Simulation summary

formula, space group, system, observed, theory, remark, result
hexagonal Gd2O2S, P-3m1, +1.5% biaxial strain in the (11-20) plane, "unstrained Gd2O2S (P-3m1): ordered moment 6.78 μB (powder, for Gd, 1.8 K, magnetisation plateau above 12 T)", PBEsol, -, largest atomic spin magnetic moment 6.779 μ_B; ΔE vs. the undeformed cell 4.477 meV/atom; mean biaxial stress (tension positive) 3.048 GPa
inverse trirutile Cr2TeO6, -, ferromagnetic, "Cr2TeO6 (P42/mnm): ordered moment 2.45 μB (for Cr, 4.2 K)", r2SCAN0, -, largest atomic spin magnetic moment 2.900 μ_B
rubidium rhodium fluoride (Rb2RhF6), P-3m1, -, -, vdW-DF-C09, -, largest atomic spin magnetic moment 0.639 μ_B
wolframite-type iron orthovanadate, -, -, "FeVO4 (P-1): ordered moment 4.51 μB (for Fe, the largest of three sites, along the ellipse's major axis, at 2 K, by neutron diffraction)", r2SCAN, not the ground state, largest atomic spin magnetic moment 3.922 μ_B
titanium silver fluoride (TiAgF6), P-1, -, -, HISS, -, largest atomic spin magnetic moment 0.767 μ_B
KUO3, Pm-3m, -, "ordered moment 0.2 μB (for U, roughly, at a low temperature, by neutron diffraction, on a powder)", LDA, -, largest atomic spin magnetic moment 0.937 μ_B
AmCl3, P63/m, "(10-10) surface, 12.7 Å film", -, PBEsol, -, largest atomic spin magnetic moment 5.796 μ_B
Br1 Ce2 Cl1 Se2, P-4m2, "(1,1) superlattice", -, PBEsol, -, largest atomic spin magnetic moment 0.883 μ_B
AgCrP2S6, P2/c, -, -, HSE06, not the ground state, largest atomic spin magnetic moment 3.042 μ_B
titanium vanadium tin oxide (TiVSn2O8), Immm, -, -, PBEsol+U, -, largest atomic spin magnetic moment 1.017 μ_B
plutonium(III) fluoride (PuF3), P6_3/mmc, under uniaxial strain of +1.6% in the [11-20] direction, -, r2SCAN, -, largest atomic spin magnetic moment 4.992 μ_B
CuFeBr2I2, P1, -2% biaxial strain in the (010) plane, -, SCAN0, -, largest atomic spin magnetic moment 3.974 μ_B
potassium bismuth disulfide (KBiS2), P-3m1, "neutral missing Bi atom (VBi), cell size N_atoms = 36", -, LAK, -, largest atomic spin magnetic moment 0.135 μ_B
scandium titanium oxide (Sc3TiO), Pm-3m, -, -, PBEsol, "not the ground state; doubtful: differences from other cells or methods may come from unequal k-meshes, smearings or other settings", largest atomic spin magnetic moment 1.060 μ_B
Cr1 K1 Se1 Te1(11-20) surface, R3m, 3.9 Å slab, -, r2SCAN, -, largest atomic spin magnetic moment 3.189 μ_B
vanadium iron fluoride (VFeF6), R-3, under biaxial strain of -2% in the (0001) plane, -, r2SCAN, -, largest atomic spin magnetic moment 4.098 μ_B
calcium vanadium zinc fluoride (CaVZnF6), P312, under biaxial strain of +1.2% in the (0001) plane, -, CAM-B3LYP, -, largest atomic spin magnetic moment 2.457 μ_B; ΔE vs. the undeformed cell 1.244 meV/atom; mean biaxial stress (tension positive) 1.249 GPa
CaMn3SiGe3O12, R-3, on the lattice of CaCu3SiGe3O12, -, PBEsol, -, largest atomic spin magnetic moment 4.193 μ_B
lanthanum cobaltate (LaCoO3), Imma, P = 6 GPa, -, HSE06, -, largest atomic spin magnetic moment 0.017 μ_B
MnPdTe2, R3m, -, -, HSEsol, -, largest atomic spin magnetic moment 4.305 μ_B